{"formula": "Pb2CGe", "sg": "R3m, no. 160", "xc": "DFT (r2SCAN)", "a [Å]": 4.092, "lattice constant c [Å]": 20.85}
{"formula": "MoW3Se3Te5", "sg": "P3m1, no. 156", "case": "Pt substituting for W (next to 6 Se), 1 in 9", "xc": "r2SCAN+rVV10", "a [Å]": 3.492, "lattice constant c [Å]": 27.46, "mean distance between the dopant and its 6 nearest neighbours [Å]": 2.599, "atomic volume change ΔΩ/Ω0 [%]": 2.158}
{"formula": "Ti3TaIn2", "sg": "P4/mmm", "xc": "DFT (r2SCAN)", "a [Å]": 3.313, "lattice constant c [Å]": 10.13, "density ρ [g/cm³]": 8.279, "average nearest-neighbour interatomic distance [Å]": 2.861, "minimum distance between any two atoms [Å]": 2.782}
{"formula": "GaFe4Ti5", "sg": "P4/mmm, no. 123", "xc": "DFT (PBEsol)", "a [Å]": 2.916, "lattice constant c [Å]": 15.27}
{"formula": "Hf2Se3Te", "sg": "Pm, no. 6", "case": "Cl substituting for Se (site 2 of 3), 1 in 12", "xc": "r2SCAN+D3(BJ)", "a [Å]": 6.458, "unit-cell parameter b [Å]": 3.788, "lattice constant c [Å]": 6.549, "mean distance between the dopant and its 3 nearest neighbours [Å]": 2.699, "atomic volume change ΔΩ/Ω0 [%]": -0.626}
{"formula": "Mg2EuSb2", "sg": "P-3m1, no. 164", "xc": "revPBE", "a [Å]": 4.764, "lattice constant c [Å]": 7.773, "observed": "a = 4.686, c = 7.723 Å (trigonal CaAl2Si2-type, 300 K, powder XRD)"}
{"formula": "ZnHgPbTe3", "sg": "I4mm, no. 107", "case": "at 3 GPa", "xc": "DFT (r2SCAN)", "a [Å]": 4.296, "lattice constant c [Å]": 17.89, "density ρ [g/cm³]": 8.612, "average nearest-neighbour interatomic distance [Å]": 2.891, "shortest Te nearest-neighbour distance [Å]": 2.743, "d_max from Te to its first coordination shell [Å]": 3.172}
{"formula": "Mn8TaZr3", "sg": "R3m, no. 160", "case": "spins ferromagnetic", "xc": "DFT (PBEsol)", "a [Å]": 4.862, "lattice constant c [Å]": 23.84, "density ρ [g/cm³]": 9.125, "average nearest-neighbour interatomic distance [Å]": 2.555}
{"formula": "Ru2B3", "sg": "P63/mmc, no. 194", "case": "Nb substituting for Ru, 1 in 16", "xc": "DFT (r2SCAN)", "a [Å]": 2.906, "lattice constant c [Å]": 12.92, "mean distance between the dopant and its 7 nearest neighbours [Å]": 2.259, "atomic volume change ΔΩ/Ω0 [%]": 0.979}
{"formula": "Hf2CuCeN4", "sg": "Cmcm, no. 63", "case": "+2.4% biaxial strain in the (001) plane", "xc": "DFT (PBEsol)", "a [Å]": 3.316, "unit-cell parameter b [Å]": 11.01, "lattice constant c [Å]": 10.85, "density ρ [g/cm³]": 10.34, "average nearest-neighbour interatomic distance [Å]": 2.091, "shortest Hf nearest-neighbour distance [Å]": 2.097}
{"formula": "anatase titania", "case": "Pd substituting for Ti, 10% Pd", "xc": "hybrid DFT (HSE06)", "a [Å]": 3.781, "lattice constant c [Å]": 9.518, "mean distance between the dopant and its 6 nearest neighbours [Å]": 1.968, "atomic volume change ΔΩ/Ω0 [%]": 0.368}
{"formula": "AgTe", "sg": "Pnma, no. 62", "xc": "DFT (PBE)", "a [Å]": 20.195, "unit-cell parameter b [Å]": 8.970, "lattice constant c [Å]": 4.827, "observed": "a = 20.1, b = 8.882, c = 4.614 Å (diffraction, on the paper's own axes)"}
{"formula": "monoclinic neodymium dititanate", "sg": "P21, no. 4", "xc": "DFT (r2SCAN)", "a [Å]": 7.671, "unit-cell parameter b [Å]": 5.488, "lattice constant c [Å]": 13.108, "angle β between lattice vectors a and c [deg]": 98.49, "observed": "a = 7.67, b = 5.46, c = 12.99 Å (on the paper's own axes)"}
{"formula": "AlCa2O4", "sg": "I4/mmm, no. 139", "xc": "DFT (r2SCAN)", "a [Å]": 3.679, "lattice constant c [Å]": 11.82, "density ρ [g/cm³]": 3.551, "average nearest-neighbour interatomic distance [Å]": 1.990}
{"formula": "Al8Cu3Ag2", "sg": "Cmmm, no. 65", "case": "Pt substituting for Ag, 1 in 4", "xc": "DFT (r2SCAN)", "a [Å]": 8.279, "unit-cell parameter b [Å]": 12.10, "lattice constant c [Å]": 4.142, "mean distance between the dopant and its 8 nearest neighbours [Å]": 2.540, "atomic volume change ΔΩ/Ω0 [%]": -0.802}
{"formula": "CABB double perovskite", "xc": "DFT (r2SCAN)", "a [Å]": 11.34, "density ρ [g/cm³]": 4.838, "average nearest-neighbour interatomic distance [Å]": 3.056, "shortest Ag nearest-neighbour distance [Å]": 2.812, "d_max from Ag to its first coordination shell [Å]": 2.812, "observed": "a = 11.278 Å (cubic double perovskite, 300 K, neutron powder diffraction)"}
{"formula": "tin(II) chloride", "sg": "C2/m, no. 12", "xc": "r2SCAN+rVV10", "a [Å]": 12.28, "unit-cell parameter b [Å]": 4.167, "lattice constant c [Å]": 9.517, "density ρ [g/cm³]": 3.882, "average nearest-neighbour interatomic distance [Å]": 2.735, "lattice angle β of the conventional cell [deg]": 91.65, "observed": "SnCl2 (phase not stated): density 3.95 g/cm³ (orthorhombic)"}